| Formula | Space group | Case | Functional | Remark | Result | expt. |
|---|---|---|---|---|---|---|
| amorphous HfO2 | - | Se on Hf's site, mean over sites | HSE06 hybrid DFT | this method missed its lab check; a learned potential made the glass; only 2 of 5 sites gave a value | vertical transition level (+1 → +2) relative to the valence band maximum 0.13 eV; energy separation from the vertical +1 → +2 level up to the conduction band edge 5.50 eV; vertical transition level (0 → -1) relative to the valence band maximum 5.49 eV; energy separation from the vertical 0 → -1 level up to the conduction band edge 0.09 eV | - |
| Tl2CO3 | C2/m | holes | HSE06 with spin–orbit coupling | - | maximum S²σ/τ at 300 K 20 ×10¹⁰ W/(m K² s); maximum S²σ/τ at 600 K 43 ×10¹⁰ W/(m K² s); maximum S²σ/τ at 900 K 60 ×10¹⁰ W/(m K² s) | - |
| Sc4As3S | Cmmm | - | LAK | - | density of states N(E) averaged over approximately EF ± 0.2 eV 0.229 states/eV per atom | - |
| RbSr2IO6 | P21/c | - | r2SCAN meta-GGA | - | Rb 4p PDOS per atom integrated over occupied states 5.9; occupied Rb 4p band centre relative to the VBM -9.25 eV; I 5p PDOS per atom integrated over occupied states 1.4; occupied I 5p band centre relative to the VBM -5.50 eV; O 2p PDOS per atom integrated over occupied states 5.1; occupied O 2p band centre relative to the VBM -1.83 eV | - |
| La2Ni2SnSiAs2 | P4mm | - | PET-OMat-S (machine-learned potential) | - | formation enthalpy -0.83 eV atom⁻¹ | - |
| InAgTe2 | P-4m2 | - | rVV10 | - | formation enthalpy -0.21 eV atom⁻¹ | InAgTe2 (I-42d): formation enthalpy = -115.1 kJ/mol (powder, 298 K, solid-state EMF at 420-489 K) |
| TaIrMgO6 | P4_2nm | - | HSE06 hybrid DFT | - | theoretical energy band gap 1.65 eV | - |
| AcLa3H8 | Pm-3m | - | r2SCAN meta-GGA | - | N(EF) with SOC 0.30 per eV per atom | - |
| Ga8NiZr2 | P4/mmm | - | r2SCAN meta-GGA | - | PDOS(EF) of zirconium 4d orbitals per eV per atom of Zr 0.46; PDOS(EF) of nickel 3d orbitals per eV per atom of Ni 0.33; PDOS(EF) of gallium 4s orbitals per eV per atom of Ga 0.067; PDOS(EF) of gallium 4p orbitals per eV per atom of Ga 0.17 | - |
| MgAs4 | P4_12_12 | substitutional C impurity at the As site (C_{As}), Wyckoff position 8b at (0.07, 0.68, 0.8), most favourable chemical potential limit for the defect | r2SCAN with HSE06 band edges | - | formation energy (EF = Eg/2) 2.73 eV | - |
| AlInScN3 | P3m1 | uniaxial strain ∥ [1-100]: -2.25% | DFT-LDA | - | theoretical energy band gap 1.51 eV | - |
| IrMg2Sb | P6_3/mmc | - | r2SCAN meta-GGA | - | C11 196 GPa; C12 143 GPa; C13 31.9 GPa; C33 174 GPa; C44 46.1 GPa | - |
| C18H10Cl2O2Se2 | P2_1/c | - | HSE06+D3 | - | theoretical energy band gap 1.91 eV | - |
| PdSi (101) (Pnma) deposited on GaAs (110) (F-43m) | - | - | r2SCAN+rVV10 | - | shortest interfacial contact distance 2.47 angstrom; interface dipole (ID) 0.05 eV | - |
| AlTi6Sb2 | P-62m | - | r2SCAN meta-GGA | - | L* 74; CIELAB a* 3; b* -3; CIE 1976 a,b chroma 5 | - |
| ZnS (100) (F-43m) deposited on TmOI (001) (P4/nmm) | - | - | r2SCAN+rVV10 | - | work of separation W_sep 0.352 J/m2; shortest interfacial contact distance 3.32 angstrom; interface dipole (ID) 0.728 eV | - |